Computed values

## Y5Hf intermetallic (Cmmm)
r2SCAN meta-GGA results
V/N: 31.0 Å³ per atom

## CaMnP2O7 (P2_1/c)
r²SCAN+U results
zz component of the Ca electric-field-gradient tensor in its principal axis system: 4.06 ×10²¹ V/m²
EFG asymmetry parameter η at the Ca site: 0.14
unsigned quadrupole coupling constant (QCC) of Ca: 4.00 MHz
highest-frequency Ca NQR line: 0.856 MHz
zz component of the Mn electric-field-gradient tensor in its principal axis system: -2.25 ×10²¹ V/m²
EFG asymmetry parameter η at the Mn site: 0.80

## RbAuCl4 (rubidium gold chloride) (C2/c), on the r2SCAN+rVV10 structure
QSGW with the vertex results
calculated bandgap: 4.83 eV
experimental value: optical gap = 2.37 eV (layered ABX4 type, monoclinic, powder absorption spectroscopy)

## InGaTe3 (indium gallium telluride) (Cc), holes
HSE06 with spin–orbit coupling results
thermopower at 900 K for a doping level of 1e+18 cm⁻³: 578 uV/K
thermopower at 900 K for a doping level of 1e+19 cm⁻³: 388 uV/K
thermopower at 900 K for a doping level of 1e+20 cm⁻³: 212 uV/K
thermopower at 900 K for a doping level of 1e+21 cm⁻³: 84 uV/K

## NaTlUS3 (P21/m)
r²SCAN+rVV10 results
degree of spin polarization of the current: 100 %

## Ba2LaGaS5 (barium lanthanum gallium sulfide) (P-1)
r²SCAN+rVV10 results
valence-band hole effective mass at an angle of 7° to the reciprocal axis c*: 0.65 mₑ
effective mass of holes in a direction inclined at 8° to [110]: 5.0 mₑ
effective mass of holes in a direction inclined at 17° to [1−10]: 6.8 mₑ

## BaCaAg2As2 (P-3m1)
r²SCAN+rVV10 results
energy above hull (E_hull): 18 meV/atom
cohesive energy per atom: 3.73 eV per atom
density ρ: 6.16 g/cm^3

## Sr3WN4 (strontium tungsten nitride) (Pmn2_1), W(Sr) defect, site 4b at 0.24 0.33 0.5
HSE06 hybrid DFT results
remark: further charges may be stable
trap level E_t − E_v (0/+): 2.83 eV
trap depth E_c − E_t (0/+): 0.30 eV

## Zr2MnCu intermetallic (P4/mmm)
HSE06 hybrid DFT results
density of states within about 0.2 eV of the Fermi energy: 0.690 states/eV per atom
mean Fermi velocity ⟨v_F⟩: 4.261 10⁵ m/s

## Fr2KLaCl6 (francium potassium lanthanum chloride) (Fm-3m)
r²SCAN+rVV10 results
calculated minimum direct band gap: 5.52 eV
calculated band-gap energy (incl. SOC): 5.47 eV
calculated min. direct gap (incl. SOC): 5.47 eV

## K3Pm3ThSe8 (potassium promethium thorium selenide) (R-3m)
HSE06 hybrid DFT results
remark: 4f levels left out
calculated minimum direct band gap: 2.74 eV
calculated band-gap energy (incl. SOC): 2.59 eV
calculated min. direct gap (incl. SOC): 2.59 eV

## Cr(NH3)3Br3 (P-1)
r²SCAN+U+rVV10 results
avg. Bader charge (Cr): 1.65 e
avg. Bader charge (N): -1.20 e
avg. Bader charge (H): 0.43 e
avg. Bader charge (Br): -0.64 e

## orthorhombic SmCrO3(121)
r²SCAN+U results
remark: 4f levels left out
valence band maximum below the vacuum level: 5.43 eV

## RbCaAuS2 (rubidium calcium gold sulfide) (Cmme)
MACE-MPA-0 (machine-learned potential) results
lowest Γ-point phonon frequency excluding acoustic modes (imaginary reported as negative): -37.16 cm⁻¹

## BaPtBi intermetallic (P-6m2)
r²SCAN+rVV10 results
shear modulus of elasticity: 20.3 GPa
tensile modulus: 54.4 GPa
Poisson's ratio: 0.34
density ρ: 9.75 g/cm^3
inverse volume compressibility: 51.2 GPa
universal elastic anisotropy (A_U): 0.69

## Zr3PdS (zirconium palladium sulfide) (Cmcm)
r2SCAN meta-GGA results
color coordinate L*: 79
a*: 0.00
CIELAB yellow-blue coordinate b*: 9
chroma C*: 9

## KPt(PO4)2 (P-3)
r2SCAN meta-GGA results
Curie point: 33 K
mean-field ordering temperature: 72 K
Curie–Weiss temperature: 72 K
energy width of the spin-wave spectrum: 64 meV

## YNbGe (yttrium niobium germanide) (P4/nmm)
r2SCAN meta-GGA results
imaginary part of the dielectric constant due to interband transitions at 3 eV: 18
imaginary part of the dielectric constant due to interband transitions at 5 eV: 8.2

## As2O3 (P-421c)
DFT (PBEsol) results
lowest Γ-point phonon frequency excluding acoustic modes (imaginary reported as negative): 18.91 cm⁻¹
direction-averaged optical dielectric constant: 3.921
long-wavelength index of refraction (isotropic average): 1.980
optical anisotropy Δn (n_e − n_o): 0.290
experimental value: As2O3 (claudetite): refractive index = 1.92 (biaxial crystal); As2O3 (claudetite, P21/c): size of the birefringence = 0.14 (greatest minus least index)

## CaO2 (Immm), at 2.5 GPa
r²SCAN-L results
V/N: 12.5 Å³ per atom

## Y2O2Te (I4/mmm), H(i) defect, in the growth that favours it most
r²SCAN with HSE06 band edges results
defect formation energy of the +1 charge state for E_F at the valence band edge: 1.23 eV
defect formation energy of the -1 charge state for E_F at the valence band edge: 2.22 eV

## GdCo2B2 (gadolinium cobalt boride) (I4/mmm)
r2SCAN meta-GGA results
unsigned quadrupole coupling constant (QCC) of Co: 15.9 MHz
highest-frequency Co NQR line: 3.41 MHz
zz component of the B electric-field-gradient tensor in its principal axis system: 0.96 ×10²¹ V/m²
EFG asymmetry parameter η at the B site: 0.00
unsigned quadrupole coupling constant (QCC) of B: 0.938 MHz
highest-frequency B NQR line: 0.469 MHz

## Zr2InN MAX phase, +1.5% uniaxial strain along [0001]
DFT (PBEsol) results
lowest Γ-point phonon frequency excluding acoustic modes (imaginary reported as negative): 63.53 cm⁻¹

## NaFeInF6 (P42nm)
r²SCAN+U results
average atomic basin volume of sodium from Bader analysis: 7.8 Å^3
average atomic basin volume of iron from Bader analysis: 9.9 Å^3
average atomic basin volume of indium from Bader analysis: 11.3 Å^3
average atomic basin volume of fluorine from Bader analysis: 15.3 Å^3

## Sr2BiAlO6 (strontium bismuth aluminum oxide) (Fm-3m)
r2SCAN meta-GGA results
E_f: -2.47 eV per atom

## Mg2Ir5AlB2 (magnesium iridium aluminum boride) (P4/mbm)
r2SCAN meta-GGA results
calculated bandgap: 0.00 eV

## melt-quenched amorphous Si25Sb7Te68 (at.%)
r²SCAN+rVV10 results
remark: a learned potential made the glass
vibrational specific heat (harmonic, T = 100 K): 0.171 J/(g K)
vibrational specific heat (harmonic, T = 150 K): 0.198 J/(g K)
vibrational specific heat (harmonic, T = 200 K): 0.214 J/(g K)
vibrational specific heat (harmonic, T = 250 K): 0.223 J/(g K)
vibrational specific heat (harmonic, T = 300 K): 0.229 J/(g K)
vibrational specific heat (harmonic, T = 400 K): 0.235 J/(g K)

## Nb3FeB7 (niobium iron boride) (Cmcm), 57Fe Mössbauer spectrum
r2SCAN meta-GGA results
Fe isomer shift δ (vs. α-Fe): 0.26 mm/s
Mössbauer quadrupole splitting of iron: -0.30 mm/s
zz component of the Fe electric-field-gradient tensor in its principal axis system: -1.75 ×10²¹ V/m²
EFG asymmetry parameter η at the Fe site: 0.46

## ScV6Sn6 intermetallic (P6/mmm)
r2SCAN meta-GGA results
position of the reflectivity dip: 400 nm
dip reflectance: 40 %

## HgAsP (R3m), holes
HSE06 with spin–orbit coupling results
thermopower at 300 K for a doping level of 1e+18 cm⁻³: 532 uV/K
thermopower at 300 K for a doping level of 1e+19 cm⁻³: 334 uV/K
thermopower at 300 K for a doping level of 1e+20 cm⁻³: 141 uV/K
thermopower at 300 K for a doping level of 1e+21 cm⁻³: 23 uV/K

## Sc3S2 (scandium sulfide) (R-3m)
r2SCAN meta-GGA results
remark: the magnetic order is undecided
magnetic moment: 0.00 Bohr magnetons per atom

## Dy6IrO12 (R-3)
r2SCAN meta-GGA results
density ρ: 8.84 g/cm^3
signed distance to the hull of all other phases (positive above): -27 meV/atom